{"compound": "ζ-Mn2N", "space_group": "Pbcn", "system": "+1.2% uniaxial strain along [001]", "method": "PET-OMat-S (machine-learned potential)", "strain-induced change in total energy [meV atom⁻¹]": 0.861, "uniaxial stress (tension positive) [GPa]": 2.440}
{"compound": "CrCoP", "space_group": "Pnma", "method": "GGA-PBE", "ρ [g/cc]": 6.91, "decomposition energy ΔE_d (compound minus competing phases) [meV atom⁻¹]": -91, "E_coh [eV/atom]": 4.80, "DOS at E_F [per eV per atom]": 0.61}
{"compound": "La6Pd13Cd4", "space_group": "Im-3m", "method": "r²SCAN", "total magnetic moment per atom [Bohr magnetons per atom]": 0.00}
{"compound": "Ti5Sn2S12", "space_group": "P2/m", "system": "start: r²SCAN", "method": "GW (G0W0@r²SCAN)", "theoretical E_g [eV]": 0.99}
{"compound": "cubic perovskite RbMgF3", "space_group": "Pm-3m", "method": "r²SCAN", "ρ [g/cc]": 4.14, "decomposition energy ΔE_d (compound minus competing phases) [meV atom⁻¹]": -17, "E_coh [eV/atom]": 4.56}
{"compound": "MnNbCl6", "space_group": "P2/m", "method": "r²SCAN+U+rVV10", "maximum local magnetic moment [μ_B]": 4.38, "magnetization [T]": 0.00, "energy of the lowest non-ferromagnetic order relative to the ferromagnetic state [meV per magnetic atom]": -17}
{"compound": "RuIrBr6", "space_group": "P-31m", "system": "neutral Br interstitial, 24-atom cell, from the pure elements", "method": "SevenNet-l3i5 (machine-learned potential)", "remark": "doubtful: it includes the strain energy of another functional's geometry", "E_form [eV]": 1.95}
{"compound": "cubic ScNiSn", "space_group": "F-43m", "method": "r²SCAN", "minimum over directions of the r2SCAN phonon-limited resistivity ρ at 300 K [μΩ cm]": 38.18, "resistivity ratio of the least conductive to the most conductive direction at the r2SCAN level": 1, "phonon-limited electrical resistivity at 77 K from the Ziman formula [μΩ cm]": 5.77, "temperature coefficient of the phonon-limited resistivity at 300 K in r2SCAN [% per K]": 0.36, "Drude momentum relaxation time at T = 300 K calculated with r²SCAN [fs]": 7.4, "Drude plasma frequency calculated with r2SCAN [eV]": 4.15}
{"compound": "monoclinic Na2PdO3", "space_group": "C2/m", "method": "r²SCAN", "enthalpy of formation [eV/atom]": -1.25}
{"compound": "GaP with 5×10¹³ cm⁻³ Mg at +0.6% strain", "method": "VASP (r²SCAN)", "remark": "the next with an even envelope", "energy separation to the next level [meV]": 33.3}
{"compound": "rock-salt barium telluride", "space_group": "Fm-3m", "system": "+1.5% axial strain in the [110] direction", "method": "GGA-PBEsol", "Poisson's ratio from the Hill-averaged bulk and shear moduli": 0.263, "polycrystalline longitudinal sound velocity [km s⁻¹]": 3.247, "polycrystalline transverse sound velocity [km s⁻¹]": 1.841, "Debye temperature (elastic) [K]": 175.1}
{"compound": "RuCo2NiSi4", "space_group": "R-3m", "method": "MACE-MPA-0 (machine-learned potential)", "lowest Γ-point phonon frequency excluding acoustic modes (imaginary reported as negative) [cm⁻¹]": 51.51}
{"compound": "tetragonal sodium zinc antimonide (NaZnSb)", "space_group": "P4/nmm", "experiment": "linear thermal expansion coefficient = 31.9 10⁻⁶/K (tetragonal PbClF (Cu2Sb) type, 298 to 868 K, high-temperature synchrotron powder XRD)", "method": "PBEsol, quasi-harmonic to first order", "direction-averaged linear CTE at 300 K from PBEsol [×10⁻⁶ K⁻¹]": 26.0, "GGA-PBEsol mean Grüneisen coefficient at 300 K": 1.48}
{"compound": "monoclinic Mn2CrCl6", "space_group": "C2/m", "method": "r²SCAN+U+rVV10", "ρ [g/cc]": 3.21}
{"compound": "monoclinic niobium diarsenide (NbAs2)", "space_group": "C2/m", "system": "(100) slab, d_slab = 4.0 Å", "method": "GGA-PBEsol", "remark": "doubtful: it includes the strain energy of another functional's geometry", "surface energy σ [J m-2]": 1.23}
{"compound": "rhombohedral Ba3ZnO4", "space_group": "R3m", "method": "r²SCAN", "high-frequency dielectric constant ε_∞ (r2SCAN)": 3.76}